[r2SCAN+rVV10] NaBaAs2 [Pnma]: reflectance (450 nm) = 35 %, reflectance (550 nm) = 30 %, reflectance (633 nm) = 25 %, reflectance (650 nm) = 27 %
[r2SCAN+rVV10] Sc5Hf3As8 [R-3m]: computed band gap = 0.00 eV
[r2SCAN] Ce4O4Se3 [Amm2]: states at the Fermi level = 0.37 per eV per atom
[HSE06 with spin–orbit coupling] Ba3SrCa2W2O12 [P1], mobile holes (h⁺): Seebeck coefficient at 300 K (doping 1e+18 per cm³) = 758 μV/K, Seebeck coefficient at 300 K (doping 1e+19 per cm³) = 559 μV/K, Seebeck coefficient at 300 K (doping 1e+20 per cm³) = 361 μV/K, Seebeck coefficient at 300 K (doping 1e+21 per cm³) = 163 μV/K
[r2SCAN] MgHfIrPt [I-4m2]: states at the Fermi level = 0.23 per eV per atom
[r2SCAN+rVV10 shifted to the HSE06 gap] Cs3LaPu2S6 [C2/m]: computed onset above band gap = 0.60 eV, onset of direct absorption at 10 per μm = 3.76 eV, direct absorption at 589 nm = 0.00 per μm, efficiency of an ideal solar cell 0.5 μm thick by direct absorption = 8.1 %
[r2SCAN] CaMg6Zr [P4/mmm]: resistivity times mean free path along worst axis = 36.5 ×10⁻¹⁶ Ω m²
[AM05] gamma-trigermanium tetranitride [Fd-3m] (remark: doubtful: it includes the strain energy of another functional's geometry): energy relative to the P63/m structure = 20.37 meV/atom
[r2SCAN] LaNi2Al [R-3m]: colour CIELAB (L*) = 80, colour CIELAB (a*) = 1, colour CIELAB (b*) = 3, colour CIELAB (C*) = 4
[HSE06] antifluorite Na2S [Fm-3m], N on S's site: transition level above valence band (+2/+1) = 0.76 eV, transition level below conduction band (+2/+1) = 2.77 eV, transition level above valence band (+1/0) = 1.24 eV, transition level below conduction band (+1/0) = 2.29 eV, transition level above valence band (0/-1) = 2.76 eV, transition level below conduction band (0/-1) = 0.76 eV
[r2SCAN with spin–orbit coupling] MnCoCuZn [F-43m]: orbital moments (spins along a, Mn) = 0.007 μB, orbital moments (spins along a, Co) = 0.053 μB, orbital moments (spins along a, Cu) = 0.008 μB
[r2SCAN+U] thortveitite-type Mn2P2O7 [C2/m]: net moment = 0.00 μB/atom
[HSE06] InHfSb [P4/nmm]: volume = 24.1 Å³/atom
[revPBE+D3] LaCoGe3 [I4mm]: volume = 18.0 Å³/atom; vs lab value: volume 18.67 Å³/atom (diffraction)
[r2SCAN] La5Ni2Sn [I4/mcm] (remark: metallic, and in good metals electrons carry most of the heat): bulk over shear modulus = 7.64, longitudinal sound speed = 2.85 km/s, transverse sound speed = 0.95 km/s, mean sound speed = 1.08 km/s, Debye temperature = 106 K, minimum lattice thermal conductivity = 0.28 W/(m K)
[r2SCAN] ZnIn5Ga4 [C2/m]: absorption of a small sphere in water (400 to 700 nm) = 3.1 μm²/μm³, absorption of a small sphere in water (700 to 1350 nm) = 0.83 μm²/μm³